DFT results

Na$_{2}$TbYSe$_{4}$ in P2/m | r²SCAN+rVV10 | cell volume per atom: 25.2 Å3/atom
MgCuO2 in P4/mmm | PBEsol+D4 | cell volume per atom: 9.8 Å3/atom
15R-carborundum, at a pressure of 15 GPa | r²SCAN | cell volume per atom: 9.7 Å3/atom; vs expt.: SiC (P3m1) at ambient pressure: volume 10.35 Å³/atom (diffraction)
Pb$_{2}$Nb$_{2}$O$_{3}$(SeO$_{3}$)$_{4}$ in C2/c | vdW-DF-cx | cell volume per atom: 15.5 Å3/atom; vs expt.: volume 15.45 Å³/atom (293 K, diffraction)